Simulation summary

ScPd2Cu (space group P4/mmm) | r²SCAN | free-carrier plasma frequency: 2.75 eV | rms Fermi velocity ⟨v_F²⟩^(1/2): 4.14 ×10⁵ m/s | ρλ: 37.7 ×10⁻¹⁶ Ω m² | min. plasma freq.: 2.72 eV | maximum plasma frequency: 2.81 eV | ρλ product along the best axis: 29.7 ×10⁻¹⁶ Ω m²
manganese gold fluoride (MnAuF6) (space group C2/c) | r²SCAN+U | elastic stiffness C11: 76.4 GPa | elastic stiffness C12: 22.5 GPa | elastic stiffness C13: 47.4 GPa | elastic stiffness C22: 33.4 GPa | elastic stiffness C23: 29.2 GPa | elastic stiffness C33: 84.4 GPa
silver tin antimonide (AgSnSb2) (space group Cmmm) | r²SCAN | mean atomic volume: 26 Å^3/atom
Y3PdPt8 (space group R3m) | r²SCAN | palladium electric field gradient (EFG) asymmetry parameter: 0.00
Cu2GdO2Se2Y (space group P4mm) | r²SCAN | average electron effective mass: 0.31 m0
strontium magnesium bismuth phosphide (Sr2MgBiP) (space group Cmc21), electrons in the conduction band | HSE06 + spin-orbit coupling | thermoelectric power (TEP) at 300 K with doping of 1e+18 per cubic centimetre: -387 μV/K | thermoelectric power (TEP) at 300 K with doping of 1e+19 per cubic centimetre: -197 μV/K | thermoelectric power (TEP) at 300 K with doping of 1e+20 per cubic centimetre: -61 μV/K
ZrSc7As4 (space group I-42m) | PET-OMat-S (machine-learned potential) | formation energy: -1.0 eV atom⁻¹
Ca2Cu2Ag (space group C2/c) | r²SCAN | mean Bader charge on calcium atoms: 1.33 e | mean Bader charge on copper atoms: -0.81 e | mean Bader charge on silver atoms: -1.04 e
Cs3AlTe3 (space group P21/c) | r²SCAN+rVV10 | electron effective mass m_e* at 13° from the (001) normal: 0.64 m0 | conduction-band effective mass along b: 0.77 m0 | electron effective mass at 13° from the a axis: 3.4 m0
calcium lead sulfide (Ca3PbS4) (space group Pmmm) | r²SCAN shifted to the HSE06 gap | real part of the refractive index for E ∥ a at 589 nm: 2.53 | refractive index n_b at 589 nm: 2.93 | RI at 589 nm (along c): 2.55
F2O6P2Pt (space group P-3) | r²SCAN+rVV10 and r²SCAN | electron Fröhlich coupling constant: 4.11 | hole Fröhlich parameter α_h: 3.40 | mean LO phonon frequency ω_LO: 94 meV
CGeV2 MAX phase | PBEsol, Reuss's bound at 300 K, on the crystal relaxed again in that | bulk modulus B_0: 192 GPa [lab value: bulk modulus 165 GPa (MAX phase)]
AsPV (space group C2/m) | r²SCAN | partial DOS of V 3d states at E_F per eV and V atom: 0.30 | partial DOS of As 4s states at E_F per eV and As atom: 0.002 | partial DOS of As 4p states at E_F per eV and As atom: 0.043 | partial DOS of P 3p states at E_F per eV and P atom: 0.030
wurtzite MgSe (space group P63mc) | r²SCAN+rVV10 | linear thermal expansion coefficient α_a at 300 K: 6.5 ×10⁻⁶ K⁻¹ | axial thermal expansivity (1/b)(db/dT) at 300 K: 6.5 ×10⁻⁶ K⁻¹ | lattice thermal expansion coefficient (1/c)(dc/dT) at 300 K: 3.1 ×10⁻⁶ K⁻¹
thallium holmium erbium sulfide (Tl4HoEr3S8) (space group R-3m) | r²SCAN+rVV10 | splitting of the top two valence bands: 0.85 eV
Hf2TaTe6 (space group C2/m) | r²SCAN+rVV10 | Hf 5d electron count per atom (filled states): 2.9 | Ta 5d electron count per atom (filled states): 3.9 | DOS-weighted average of E − E_F over occupied Ta 5d states: -2.99 eV | Te 5s electron count per atom (filled states): 1.8 | DOS-weighted average of E − E_F over occupied Te 5s states: -11.45 eV | Te 5p electron count per atom (filled states): 4.3
Rb4PrAc3O8 (space group R-3m) | r²SCAN | splitting of the top two valence bands: 0.00 eV
Zr2Zn2Ga intermetallic (space group C2/m) | r²SCAN | CIE L*: 75 | a*: 0.00 | CIELAB b*: 5 | colour coordinate C* (CIELAB): 5
palladosilicide (dipalladium silicide) | OFR2 | mean atomic volume: 14 Å^3/atom [lab value: volume 13.94 Å³/atom (diffraction)]
FHLa2Se2 (space group P-6m2) | PET-MAD-S 1.6+D3(BJ) (machine-learned potential) | Hill shear modulus: 43.37 GPa | aggregate Young's modulus Y (VRH): 109.5 GPa | C11: 152.1 GPa | C12: 65.25 GPa | C13: 40.70 GPa | C33: 109.4 GPa
BaMgAgGe2 (space group I-4m2) | r²SCAN | average imaginary part of the interband relative permittivity (800–2500 nm): 13
Co2AsP (space group P21/m) | r²SCAN | formation energy: -0.3 eV atom⁻¹
calcium yttrium selenide (Ca2YSe3) (space group Immm) | r²SCAN+rVV10 | ε″ (interband, 0.5 eV): 0.49 | ε″ (interband, 0.75 eV): 0.16 | ε″ (interband, 1 eV): 2.7 | ε″ (interband, 1.25 eV): 1.4 | ε″ (interband, 1.5 eV): 0.85 | ε″ (interband, 2 eV): 0.50
FNaO4PY (space group C2/m), holes | r²SCAN + spin-orbit coupling (remark: The holes are so heavy that they may hop rather than move in bands, which the calculation assumes) | thermoelectric power (TEP) at 600 K with doping of 1e+18 per cubic centimetre: 856 μV/K | thermoelectric power (TEP) at 600 K with doping of 1e+19 per cubic centimetre: 658 μV/K | thermoelectric power (TEP) at 600 K with doping of 1e+20 per cubic centimetre: 460 μV/K | thermoelectric power (TEP) at 600 K with doping of 1e+21 per cubic centimetre: 263 μV/K
CuFeAlO4 (space group P4122), at 300 K | r²SCAN+U | lattice thermal conductivity κ_L: 3.8 W m⁻¹ K⁻¹ | lattice thermal conductivity without isotope scattering: 3.9 W m⁻¹ K⁻¹ | lattice thermal conductivity including grain-boundary scattering (100 nm grains): 2.7 W m⁻¹ K⁻¹ | thermal diffusivity due to phonons: 1.2 mm²/s | C_V per unit volume: 3.12 MJ/(m³ K) | heat-capacity-weighted anharmonic phonon linewidth as a percentage of frequency: 3.3
terbium orthotantalate (TbTaO4) (space group C2/c), point defect Cl_{O}, 8f (0.16, 0.29, 0.66), growth conditions giving the lowest defect formation energy | r²SCAN with HSE06 band edges (remark: further charges may be stable) | formation energy for E_F in the middle of the band gap: 1.19 eV
gold monosulfide (AuS) (space group C2/m) | r²SCAN | mean atomic volume: 23 Å^3/atom
magnesium beryllium selenide (MgBe2Se3) (space group Cmc21), temperature: 300, grain: 20, mass of: Be, mass: 40.0 | Boltzmann equation in r²SCAN, with Be's mass set to 40 | κ_l,avg (T = 300 K, grain size 20 nm, BTE/r2SCAN, mass of one species altered): 4.01 W m⁻¹ K⁻¹
α-tungsten(VI) chloride | HSE06, corrected for spin-orbit coupling | formation energy: -0.9 eV atom⁻¹ [lab value: formation enthalpy -602.5 kJ/mol (298 K)]
Nb14WGa (space group P4/mmm) | r²SCAN | absorption cross section per unit volume of a small sphere in water from 400 to 700 nm: 13 μm²/μm³ | absorption cross section per unit volume of a small sphere in water from 700 to 1350 nm: 3.3 μm²/μm³
cesium vanadium sulfide (Cs3VS4) (space group Pnma) | r²SCAN+rVV10 | energy above the convex hull: 0.0 meV per atom | cohesion energy: 3.90 eV atom⁻¹ | density ρ: 3.58 g/cm3
ScPdGa intermetallic (space group Pnma), neutral point defect V_{Ga}, Ga-rich conditions | r²SCAN | formation energy before geometry optimization: 2.44 eV | change in total magnetic moment: 0.0 μB